Computed values

Fe1 Pd6 Sb1 (space group P4/mmm)
functional: PET-OMat-S (machine-learned potential)
heat of formation: -0.24 eV atom⁻¹

Am1 Li3 O4 (space group I4/mmm)
functional: r²SCAN
energy above the hull (EAH): 0.0 meV atom⁻¹
cohesive energy: 4.67 eV atom⁻¹
calculated density: 6.72 g cm⁻³
heat of formation with spin-orbit effects included: -2.444 eV atom⁻¹

As1 In1 S3 (space group Cmc21), N substituting for S, 4a site (0, 0.08, 0.34), most favorable growth conditions for the defect
functional: r2SCAN+rVV10 with HSE06 band edges
defect formation enthalpy with the Fermi energy at midgap: 2.50 eV

Ag1 Cd1 Hg1 (space group I4mm)
functional: r2SCAN+rVV10
degree of current spin polarization (negative when minority-spin dominated): 0.00 %
Fermi velocity (RMS average): 14.36 10⁵ m/s
minimum plasma energy ħω_p over all directions: 7.97 eV
resistivity–mean free path product: 10.8 10⁻¹⁶ Ω m²
resistivity times electron mean free path along the axis where the product is smallest: 10.5 10⁻¹⁶ Ω m²
product of bulk resistivity and mean free path along the least favourable axis: 11.6 10⁻¹⁶ Ω m²

Cu3 Sb1 Se4 (space group Pmn21)
functional: r²SCAN
shear modulus μ: 24.3 GPa
Young's modulus (Y): 64.8 GPa
Poisson's ratio σ: 0.33
calculated density: 5.77 g cm⁻³
bulk modulus B: 64.5 GPa
A^U: 0.30
measured: Cu3 Sb1 Se4 (I-42m): shear modulus 19 GPa (298 K), Young's modulus 53 GPa (298 K), Poisson's ratio 0.3 (polycrystal, 96.6% dense, 295 K, from measured sound velocities); Cu3 Sb1 Se4 (sphalerite): density 6 g/cm³ (experimental)

Ag1 Li1 S4 Sc2 (space group I-4)
functional: PET-MAD-S 1.6 (machine-learned potential)
Voigt–Reuss–Hill shear modulus: 10.04 GPa
VRH Young's modulus: 28.04 GPa
elastic constant C11: 51.49 GPa
elastic constant C12: 39.47 GPa
elastic constant C13: 42.33 GPa
elastic constant C33: 56.44 GPa

V4WRu (space group Cmmm)
functional: PET-MAD-S 1.6 (machine-learned potential)
volume per atom: 13.8 Å³/atom

ordered Mg0.25Hg0.75Te (space group Pmn21)
functional: r2SCAN+rVV10
B/G: 3.32
longitudinal wave velocity: 2.91 km s⁻¹
transverse speed of sound: 1.35 km s⁻¹
Debye velocity: 1.52 km s⁻¹
TD: 139 K
minimum phonon thermal conductivity: 0.30 W/m·K

ordered Sr0.5Ca0.5I2 (space group P2/m)
functional: r2SCAN+rVV10
heat of formation: -1.89 eV atom⁻¹

Hf4GaC2P (space group P-6m2)
functional: r²SCAN
bulk elastic modulus: 166 GPa

CuSi4P3 (space group Cm)
functional: r²SCAN
volume per atom: 18.3 Å³/atom

BiIrSe (space group P213), Br on Se's site, in the growth that favours it most
functional: r2SCAN with HSE06 band edges
remark: further charges may be stable
formation energy at the VBM for charge state +1: 0.61 eV
formation energy at the VBM for charge state 0: 1.78 eV

B1 Co3(100) slab (space group Pnma), Co termination above B
functional: r²SCAN
work function Φ: 4.41 eV

ordered Hf0.75Ti0.25Si (space group Pm)
functional: r²SCAN
absorption cross section per unit volume of a small sphere in water from 400 to 700 nm: 14 μm²/μm³
absorption cross section per unit volume of a small sphere in water from 700 to 1350 nm: 4.9 μm²/μm³

Zr3PdPt2Al3 (space group P-62m)
functional: r²SCAN
electron occupation of the 3p subshell per aluminum atom: 2.4
mean energy of the filled aluminum 3p states measured from the Fermi level: -3.15 eV

ZrMnP (space group Pnma), (100) surface, ending in Zr over Mn
functional: r²SCAN
sphere-integrated magnetisation of the outermost manganese atoms: 3.62 Bohr magnetons

As3 Ca2 Cu1 Pt4 (space group P-4m2)
functional: r²SCAN
average imaginary part of the interband relative permittivity (800–2500 nm): 20

15R-SiC (space group R3m), at 15 GPa
functional: GGA-PBEsol
remark: without LO-TO splitting
highest Γ-point phonon frequency: 985 cm-1
measured: SiC (15R, R3m) at ambient pressure: highest zone-centre phonon 965 cm⁻¹ (Raman)

C30H24Cl2CuN4O2 (space group P-1)
functional: r2SCAN+rVV10 shifted to the HSE06 gap
index of refraction at 34° to the a-axis for a wavelength of 589 nm: 1.73
index of refraction at 589 nm for light polarized 31° from the c-axis: 1.93
index of refraction at 56° to the a-axis for a wavelength of 589 nm: 2.03

Ge5 Ni3 Sc2 (space group Cmc21)
functional: r²SCAN
shear modulus μ: 54 GPa
Young's modulus (Y): 141 GPa

Ba1 N2 O2 Sr4 (space group C2/m)
functional: r²SCAN
remark: doubtful
average high-frequency dielectric constant: 5.439
isotropically averaged refractive index n(λ → ∞): 2.332

Ga3 Ru1 Sc1 (space group Pm-3m)
functional: r²SCAN
optical dielectric constant (real part, 633 nm): 5.8
imaginary part of the dielectric function at 633 nm: 26

Br6 Cl1 Pd2 (space group C2/c)
functional: r2SCAN+rVV10
energy above the hull (EAH): 87 meV atom⁻¹
cohesive energy: 2.39 eV atom⁻¹
calculated density: 4.86 g cm⁻³

ordered Hf0.875Zr0.125O2 (space group P1), native Zr interstitial
functional: HSE
remark: further charges may be stable
(0/+) thermodynamic transition level above the valence band edge: 4.22 eV
donor ionization energy (0/+): 1.69 eV

K2NaAg3Sb2 (space group R-3m)
functional: GGA-PBEsol
min. optical phonon freq. at Γ (imag. as negative): 18.48 cm-1

3C-SiC(100)/ErH2 interface
functional: r²SCAN
interfacial energy per unit area (γ_int): 1.96 J m-2

F5 Mg1 Rb1 Tl2 (space group Immm)
functional: r²SCAN
nearest-neighbour bond length d(Mg–F): 1.96 Å
nearest-neighbour bond length d(Tl–F): 2.74 Å
nearest-neighbour bond length d(Rb–F): 2.98 Å

As1 Sc4 Se3(100) slab (space group I4/mmm)
functional: r²SCAN
surface energy: 0.57 J m-2

monolayer SnS on VSe2
functional: r2SCAN+rVV10
rigid work of separation: 0.384 J m-2
interfacial spacing: 3.087 Å
WF of the contact: 5.206 eV
sheet-induced vacuum level shift: -0.364 eV

N5 Na1 Ta3 (space group Cmcm), hole-type charge carriers
functional: r2SCAN+SOC
remark: The undoped crystal's own electrons and holes change the coefficient by 10 μV/K or more up to 10²¹ per cm³ at 300 K, up to 10²¹ at 600 K and up to 10²¹ at 900 K, and the second set's often at heavier doping and lower temperature too. Those values hang on the overlap, and on giving electrons and holes the same relaxation time. r2SCAN can close a real gap. HSE06 gives these bands no gap
Seebeck coefficient S at T = 600 K and doping concentration 1e+18 cm⁻³: 9 μV K⁻¹
Seebeck coefficient S at T = 600 K and doping concentration 1e+19 cm⁻³: 9 μV K⁻¹
Seebeck coefficient S at T = 600 K and doping concentration 1e+20 cm⁻³: 8 μV K⁻¹
Seebeck coefficient S at T = 600 K and doping concentration 1e+21 cm⁻³: 2 μV K⁻¹

CrMnZn (space group Imm2)
functional: r²SCAN
(ρλ)_max (worst transport axis): 224 ×10⁻¹⁶ Ω m²
spin polarisation of the current: 42 %

Ti3NbCu2Al6 (space group R3m)
functional: GGA-PBEsol
volume per atom: 14.9 Å³/atom